| crystal | symmetry | theory | volume at 300 K with vibrations by a learned potential [Å³ per atom] | observed |
|---|---|---|---|---|
| CaAgSn | Pnma, no. 62 | a learned potential, at 300 K with vibrations, on a structure that the potential relaxed and DFT didn't | 24.38 | - |
| Pt₂AlSbO₈ | Imm2, no. 44 | a learned potential, at 300 K with vibrations, on a structure that the potential relaxed and DFT didn't | 10.43 | - |
| Mo₂ZnB₂ | Pmmn, no. 59 | a learned potential, at 300 K with vibrations, on a structure that the potential relaxed and DFT didn't | 11.17 | - |
| SmDyCuCoO₆ | R3, no. 146 | a learned potential, at 300 K with vibrations, on a structure that the potential relaxed and DFT didn't | 10.75 | - |
| Ni3CoO4 | R-3m | a learned potential, at 300 K with vibrations, on a structure that the potential relaxed and DFT didn't | 9.26 | - |
| Ba2TiOF6 | Cc | a learned potential, at 300 K with vibrations, on a structure that the potential relaxed and DFT didn't | 15.40 | volume 15.49 Å³/atom (diffraction) |
| MoZn₉ | P3̄m1, no. 164 | a learned potential, at 300 K with vibrations, on a structure that the potential relaxed and DFT didn't | 14.87 | - |
| HoTcB₂ | Pnma, no. 62 | a learned potential, at 300 K with vibrations, on a structure that the potential relaxed and DFT didn't | 12.51 | - |
| Li₄Pd₇Ge₆ | Im3̄m, no. 229 | a learned potential, at 300 K with vibrations, on a structure that the potential relaxed and DFT didn't | 15.39 | - |
| LiCrF₄ | Cmmm, no. 65 | a learned potential, at 300 K with vibrations, on a structure that the potential relaxed and DFT didn't | 10.73 | - |
| La₄In₃ | I4̄3d, no. 220 | a learned potential, at 300 K with vibrations, on a structure that the potential relaxed and DFT didn't | 32.94 | - |
| NaBaLaCl6 | P3 | a learned potential, at 300 K with vibrations, on a structure that the potential relaxed and DFT didn't | 25.94 | - |